Calculated properties

According to GW (G0W0@r2SCAN), MoHfO4 (space group C2/m) has a computed smallest direct gap of 1.08 eV, a computed E_g^SOC of 1.03 eV, a quasi-particle pole strength at the valence band top of 0.69 and a spectral weight of the quasiparticle peak at the CBM of 0.70. In experiments on Fe2O3 (R-3c), the smallest direct gap is 2.58 eV (corundum, photoelectrochemical spectral response) and the band gap is 2.2 eV (hematite, direct). According to GW (G0W0@r2SCAN), alpha-diiron trioxide (space group R-3c) has a computed smallest direct gap of 2.35 eV, a computed E_g^SOC of 2.34 eV, a quasi-particle pole strength at the valence band top of 0.71 and a spectral weight of the quasiparticle peak at the CBM of 0.62. According to HSE06, FeMnNbSi (space group F-43m) has a computed smallest direct gap of 1.28 eV, a computed E_g^SOC of 0.91 eV and a computed SOC-corrected minimum direct gap of 1.20 eV. According to HSE06, ZnSiSbAs (space group Cc) has a computed smallest direct gap of 1.54 eV, a computed E_g^SOC of 1.34 eV, a mass per unit volume of 4.92 g/cm³ and an energy relative to competing phases of 42 meV/atom. According to HSE06, NaZr2(AsO4)3 (sodium zirconium arsenate) (space group R-3c) has a computed smallest direct gap of 5.98 eV. At the HSE06 level, Ba3Ga2H6P6O18 (space group R-3) shows a computed smallest direct gap of 7.21 eV and a computed E_g^SOC of 7.05 eV. At the HSE06 level, SrBiMnFeO6 (space group R3) shows a computed smallest direct gap of 3.07 eV. At the HSE06 level, C6H4CdN6O8Pb2 (space group C2/c) shows a computed smallest direct gap of 5.09 eV, a computed E_g^SOC of 4.91 eV and a computed SOC-corrected minimum direct gap of 4.91 eV. According to HSE06, Rb3AsSe3 (space group P2_13) has a computed smallest direct gap of 2.99 eV. According to r2SCAN, KRbH2 (space group R-3m) has a computed smallest direct gap of 3.54 eV. At the r2SCAN+rVV10 level, GdLiNa2I6 (space group C2) shows a computed smallest direct gap of 2.69 eV and a computed E_g^SOC of 2.10 eV. According to r2SCAN+rVV10, PbRbPS4 (space group P2_12_12_1) has a computed smallest direct gap of 2.73 eV and a computed E_g^SOC of 2.38 eV. At the HSE06 level, FrEu2Cr2F11 (space group I4/mmm) shows a computed smallest direct gap of 3.01 eV. According to HSE06, Nb2SrLi2O7 (space group Cmcm) has a computed smallest direct gap of 3.18 eV and a computed E_g^SOC of 3.18 eV. According to HSE06, Er2(SeO3)3 (erbium(III) selenite) (space group P-1) (remark: 4f levels left out) has a computed smallest direct gap of 5.51 eV and a computed E_g^SOC of 5.49 eV. According to HSE06, Be2MgAs2 (space group P-3m1) has a computed smallest direct gap of 3.14 eV, a computed E_g^SOC of 0.84 eV and a computed SOC-corrected minimum direct gap of 3.03 eV. At the r2SCAN+rVV10 level, Pb2InPuBr8 (space group P2/m) shows a computed smallest direct gap of 0.84 eV and a computed E_g^SOC of 0.81 eV. At the HSE06 level, NiCaP2O7 (space group P2_1/c) shows a computed smallest direct gap of 5.66 eV. At the r2SCAN+rVV10 level, C4H2Cl2O3 (space group P-1) shows a computed smallest direct gap of 3.71 eV. According to HSE06, Zn2Hg2TeSe3 (space group C2) has a computed smallest direct gap of 0.93 eV. At the HSE06 level, Sn2MgO5 (space group Cmcm) shows a computed smallest direct gap of 3.84 eV, a computed E_g^SOC of 3.67 eV, a mass per unit volume of 5.49 g/cm³ and an energy relative to competing phases of 46 meV/atom. According to HSE06, Be3(PO4)2 (beryllium orthophosphate) (space group Fdd2) has a computed smallest direct gap of 8.39 eV, a mass per unit volume of 2.79 g/cm³ and an energy relative to competing phases of -64 meV/atom. At the HSE06 level, AgCeSrSe3 (space group Cmcm) shows a computed smallest direct gap of 2.61 eV. As measured, MoLa2O6 (I41/acd) has an optical gap of 3.65 eV (at an unstated temperature, by reflection spectroscopy, on a powder). According to r2SCAN+U, MoLa2O6 (space group I4_1/acd) has a computed smallest direct gap of 3.20 eV.